First-principles data

| Compound | Symmetry | System | lab value | Functional | Mean atomic volume [Å³/atom] |
|---|---|---|---|---|---|
| tetragonal ScAu2 | #139 | - | - | LDA | 17.3 |
| monoclinic BiSeCl | #12 | - | - | r2SCAN+D4 | 30.4 |
| trigonal MnCr2TiS6 | #162 | - | - | r2SCAN+rVV10 | 17.9 |
| hexagonal-diamond Ge | P63/mmc | +1% uniaxial strain along [11-20] | unstrained Ge (Fd-3m): volume = 22.63 Å³/atom (diffraction) | rev-vdW-DF2 | 24.4 |
| tetragonal Ra2CrF6 | #139 | - | - | r2SCAN+U | 16.4 |
| zinc-blende MgSe | #216 | - | - | PET-OMAD-S (machine-learned potential) | 26.2 |
| tetragonal Ta2O5 | #119 | - | Ta2O5 (Pmmm): volume = 12.73 Å³/atom (diffraction) | r²SCAN | 13.9 |
| trigonal Li4Mg2Pd3Si3 | #156 | - | - | r²SCAN | 13.8 |
| δ′-NbN | #194 | ε_biax = -1% in the (0001) plane | unstrained NbN (P63/mmc): volume = 10.55 Å³/atom (diffraction) | r²SCAN | 10.5 |
| hexagonal SbI | #194 | - | - | MACE-MPA-0 (machine-learned potential) | 31.9 |
| cubic Ti3InN4 | #221 | - | - | PET-OMAD-S (machine-learned potential) | 10.2 |
| CaLaIr4Be4 | P4/mmm | - | - | r2SCAN+rVV10 | 16.1 |
| monoclinic CrAsO4 | #14 | - | - | GGA-PBE | 9.9 |
| alpha-SnSe | - | - | SnSe (Fm-3m): volume = 27.27 Å³/atom (diffraction) | r2SCAN+rVV10 | 27.2 |
| fluorite-type MgF2 | - | at a pressure of 8 GPa | MgF2 (P42/mnm) at ambient pressure: volume = 10.87 Å³/atom (diffraction) | PBE+D4 | 9.8 |
| Tl | Im-3m | - | volume = 29.25 Å³/atom (diffraction) | r²SCAN | 29.8 |
| orthorhombic SrTa2S4 | #44 | - | - | r²SCAN | 21.1 |
| tetragonal NaAlSn2 | #122 | - | - | GGA-PBE | 28.3 |
| trigonal Nb2Ni11Ga7 | #164 | - | - | r²SCAN | 12.3 |
| LiMgAs | F-43m | - | - | SCAN | 19.4 |
| K3TlF4 | Pm-3m | - | - | HSE06 | 20.3 |
| AlN | - | ε_biax = -1% in the (0001) plane | unstrained AlN (P63mc): volume = 10.43 Å³/atom (diffraction) | LDA | 10.0 |
| InTaSe2 | P-6m2 | - | - | r²SCAN | 23.1 |
| tetragonal TaRuRhCu | #99 | - | - | PET-OMat-S (machine-learned potential) | 14.5 |